- RbLiPu2Se4 (Cmcm): r2SCAN+rVV10 largest on-site spin moment (sphere-integrated) 4.81 μ_B
- Na2CuO2 (Immm, No. 71): r2SCAN+U largest on-site spin moment (sphere-integrated) 0.63 μ_B
- CuGaAlO4 (P4122): r2SCAN+U largest on-site spin moment (sphere-integrated) 0.72 μ_B, energy difference E_non-AM − E_AM between the most stable non-altermagnetic and altermagnetic orders -14 meV per magnetic atom
- V2Te3 (C2/m, No. 12): r2SCAN+rVV10 largest on-site spin moment (sphere-integrated) 2.19 μ_B
- Tl2Au2UTe4 (C2/m): r2SCAN+rVV10 largest on-site spin moment (sphere-integrated) 2.23 μ_B
- FeBr3 (R-3, No. 148): r2SCAN+U+rVV10 largest on-site spin moment (sphere-integrated) 4.00 μ_B [measured: ordered moment 4.9 μB (single crystal, for Fe, 4.8 K, single-crystal neutron diffraction)]
- VPd6Sn (P4/mmm, No. 123): r2SCAN meta-GGA largest on-site spin moment (sphere-integrated) 1.70 μ_B
- MnTa4Se8 (F-43m, No. 216): r2SCAN meta-GGA largest on-site spin moment (sphere-integrated) 4.19 μ_B